Simulation summary

maricite-type NaMnPO4
functional: r2SCAN+U
heat of formation: -2.5 eV per atom

Gd5As2O10I (C2/m)
functional: DFT-r2SCAN
abs(m_spin) on Gd (SOC): 6.83 μ_B

LaN (100) [Fm-3m]/SrTiN2 (001) [P4/nmm] stack
functional: r2SCAN+rVV10
interfacial work of separation: 1.77 J/m2
shortest distance across the interface: 2.60 angstrom
interface dipole potential step ΔV: 0.95 eV

Ir2S3 (Pbcn)
functional: HSE06+D3
average volume per atom: 15 Å^3/atom

ScCoCuIn (F-43m)
functional: DFT-r2SCAN
calculated VBM–CBM gap: 0.0 eV

Rb3GdBr6 (C2)
functional: r2SCAN+rVV10 shifted to the HSE06 gap
photon energy at which the direct absorption coefficient reaches 1 μm⁻¹: 5.68 eV
calculated excess of the optical onset over the energy gap: 0.08 eV
photon energy at which the direct absorption coefficient reaches 10 μm⁻¹: 6.93 eV
α_direct at λ = 589 nm: 0.00 per μm
ideal solar conversion efficiency of a 0.5 micron thick PV cell without phonon-assisted absorption: 0.0 %

Li9BiSb2 (Immm), (001)-plane biaxial strain: +0.75%
functional: DFT-HSE06
calculated VBM–CBM gap: 1.0 eV

Ba6SrIn2 (C2/m)
functional: DFT-r2SCAN
remark: metallic, and in good metals electrons carry most of the heat
K/G: 1.69
speed of longitudinal sound waves: 2.28 km s⁻¹
S-wave velocity VS: 1.31 km s⁻¹
mean sound velocity vm: 1.46 km s⁻¹
θD: 117 K
κph,min: 0.20 W/(m·K)

Sr10MgRu4O20 (I4/m), T = 600 K
functional: DFT-r2SCAN
phonon frequency below which 50% of the heat is carried: 61 cm^-1
phonon frequency below which 90% of the heat is carried: 313 cm^-1

olivine-type MgCoSiO4
functional: r2SCAN+U
heat capacity per unit mass at constant volume and 298 K: 0.689 J g⁻¹ K⁻¹

2H-YCuO2 (P63/mmc), F substituting for O (FO)
functional: r2SCAN with HSE06 band edges
unpaired-spin count for q = +1: 0.00
unpaired-spin count for q = 0: 1
unpaired-spin count for q = -1: 0.00

TaCoRuSn (F-43m)
functional: DFT-r2SCAN
E_hull: 22 meV/atom
E_coh: 5.83 eV per atom
theoretical density: 12.36 g cm⁻³
formation energy with SOC: -0.266 eV per atom

Zn2SnSiAs4 (I-4)
functional: DFT-r2SCAN
mean Bader charge on zinc atoms: 0.59 e
mean Bader charge on tin atoms: 0.83 e
mean Bader charge on silicon atoms: 1.27 e
mean Bader charge on arsenic atoms: -0.82 e

CaCuSbTe3 (P21/m)
functional: DFT-HSE06
calculated VBM–CBM gap: 1.1 eV

La6Co2Sb (Immm)
functional: DFT-r2SCAN
resistivity–mean free path product along the worst axis: 36.3 ×10⁻¹⁶ Ω m²

AgBiOSe (P4/nmm)
functional: DFT-HSE06
optical dielectric constant: 10.3
index of refraction (n): 3.21
birefringence Δn: 0.160
R (below Eg): 0.275
clamped-ion polarisability: 13.8 Å³ per formula unit

MgPtPuO6 (P-31c)
functional: DFT-r2SCAN
E_hull: 80 meV/atom
E_coh: 5.08 eV per atom
theoretical density: 8.66 g cm⁻³
formation energy with SOC: -2.048 eV per atom

Si4SeS3 (P-1)
functional: r2SCAN+D4
exfoliation energy (E_exf): 30.9 meV Å⁻²
isolated-layer ionization energy IE (work function if metallic): 5.447 eV
net magnetic moment per unit area of a freestanding monolayer: 0 μB per nm²
calculated difference between the minimum direct gap and the fundamental band gap of the freestanding monolayer: 0.06 eV
calculated band gap shift of the free-standing single layer relative to the bulk: 1.51 eV

monoclinic Sr2CaWO6
functional: DFT (LDA)
calculated VBM–CBM gap: 3.2 eV
measured: band gap 3.51 eV (double perovskite, powder, optical gap quoted from earlier work)

Sr3GaAl (Pmmn)
functional: DFT-r2SCAN
Ga quadrupolar asymmetry parameter ηQ: 0.98
Al quadrupolar asymmetry parameter ηQ: 0.70

alpha-Zn3P2 (P42/nmc)
functional: DFT-r2SCAN
electron density-of-states effective mass: 0.20 m0
conduction band effective density of states Nc at 300 K: 2.3e+18 cm^-3
energy separation to the next conduction band: 0.05 eV
valence-band hole effective mass: 0.43 m0
valence band DOS mass: 1.4 m0
effective DOS Nv (T = 300 K): 4.1e+19 cm^-3

BaAgS5 (C2/c)
functional: r2SCAN+rVV10
percentage of solar radiation absorbed by an opaque slab: 75 %
visible light transmittance of a 10 nm film: 80 %
hyperbolic window width: 0.30 eV
average interband contribution to Im(ε) in the 800–2500 nm range: 5.9

AgGaTe2 (I-42d), holes
functional: r2SCAN + SOC
remark: The undoped crystal's own electrons and holes change the coefficient by 10 μV/K or more up to 10¹⁸ per cm³ at 900 K, and the second set's often at heavier doping and lower temperature too. Those values hang on the gap, and on giving electrons and holes the same relaxation time. r2SCAN usually makes a gap too narrow. HSE06 gives these bands a gap of 1.05 eV
peak τ-scaled power factor σS²/τ at 300 K: 5.0 ×10¹⁰ W/(m K² s)
peak τ-scaled power factor σS²/τ at 600 K: 16 ×10¹⁰ W/(m K² s)
peak τ-scaled power factor σS²/τ at 900 K: 29 ×10¹⁰ W/(m K² s)

Mg2Tl (P-62m)
functional: DFT-r2SCAN
real permittivity ε′ at 633 nm: -24
imaginary part of the dielectric function at 633 nm: 40